DFT results

HSE06 run on 3C-elemental silver, +1.5% biaxial strain in the (110) plane, other dimensions held finished: calculated band gap = 0.00 eV [observed: unstrained Ag (Fm-3m): band gap = 0 eV (a metal, no gap)]
GW (G0W0 from r2SCAN) run on AgPS (space group Pnma) finished: calculated band gap = 1.00 eV
HSE06 run on Na₂RbBO₃ (space group Pmmn) finished: calculated band gap = 4.85 eV
LDA run on CaPtAs (space group P-6m2), (11-20) surface, 4.2 Å film finished: calculated band gap = 0.00 eV [observed: bulk CaPtAs (I41md): band gap = 0 eV (a metal, no gap)]
r2SCAN run on Zr₄N₃ (space group P4/mmm) finished: calculated band gap = 0.00 eV
optB88-vdW run on CaCo2SiSb (space group I4mm), +2.4% biaxial strain in the (001) plane, other dimensions held finished: calculated band gap = 0.00 eV
HSE06+D3 run on monoclinic molybdenum dioxide (space group P2₁/c) finished: calculated band gap = 0.26 eV
HSE12 run on In2AsP (space group P4/mmm), 1 + 1 superlattice finished: calculated band gap = 0.00 eV
r2SCAN+U+rVV10 run on CrTcOF₅·4H₂O (space group P2₁) finished: calculated band gap = 1.60 eV
PBEsol run on LiAgNaSb (space group P6₃mc) finished: calculated band gap = 0.00 eV
r2SCAN run on Al₃Ga₃Co₇Mn (space group R3) finished: calculated band gap = 0.00 eV
HSE06 run on beta-magnesium silver antimonide (space group P4/nmm) finished: calculated band gap = 0.00 eV [observed: MgAgSb (I-4c2): band gap = 0.16 eV (estimate from experiment)]
HSE06 run on CmPtAs (space group P6̄m2) finished: calculated band gap = 0.00 eV
r2SCAN run on Fe₁₀Tm₉Ge₁₀ (space group Immm) (remark: 4f levels left out) finished: calculated band gap = 0.00 eV
HSE06 run on BaCaPb (space group P4/nmm) finished: calculated band gap = 0.61 eV
HSE06 run on Y₂SiI₂ (space group P3̄m1) finished: calculated band gap = 0.42 eV
HSE06 run on AlKRb₂H₆ (space group Fm3̄m) finished: calculated band gap = 3.98 eV
r2SCAN run on InNi₄La₂Sb₃ (space group P4̄m2) finished: calculated band gap = 0.00 eV
HSE06 run on LaZnSbO (space group P4/nmm) finished: calculated band gap = 0.61 eV
r2SCAN+rVV10 run on LiBe₅NO₂F₁₂ (space group P1) finished: calculated band gap = 3.63 eV
HISS run on In₄BAs₅ (space group R3m) finished: calculated band gap = 0.00 eV
evGW0@r2SCAN run on CdCaO₂ (space group P4/mmm), 3 + 3 superlattice finished: calculated band gap = 2.06 eV [observed: Cd0.5Ca0.5O (alloy, Fm-3m): optical gap = 2.83 eV]
PBEsol run on GePtO₄ (space group Cmmm) finished: calculated band gap = 0.00 eV
r2SCAN run on SnAlInMgSb₄ (space group I4̄) finished: calculated band gap = 0.85 eV
HSE06 run on MoBa₃N₃ (space group P6₃/m) finished: calculated band gap = 0.00 eV
r2SCAN+U run on WOF3 (space group P212121) finished: calculated band gap = 1.35 eV
HSE06 run on Sn₂Ni₂Ce (space group P4/nmm) finished: calculated band gap = 0.00 eV [observed: band gap = 0 eV (CaBe2Ge2 type, a metal, no gap)]
PBEsol+D3(BJ) run on C16H11IO (space group P1) finished: calculated band gap = 2.02 eV
r2SCAN50 run on AlCsSeS (space group Ama2), -0.5% uniaxial strain along [001] finished: calculated band gap = 6.36 eV
BEEF-vdW run on In₂Li₂GeS₆ (space group Cc) finished: calculated band gap = 2.11 eV [observed: band gap = 3.45 eV (powder)]
HSE06 run on BaNiO2 (space group Cmcm), +3.6% shear strain between [001] and [010] finished: calculated band gap = 2.77 eV
HSE06 run on CuKCl₂ (space group I4̄2d) finished: calculated band gap = 3.00 eV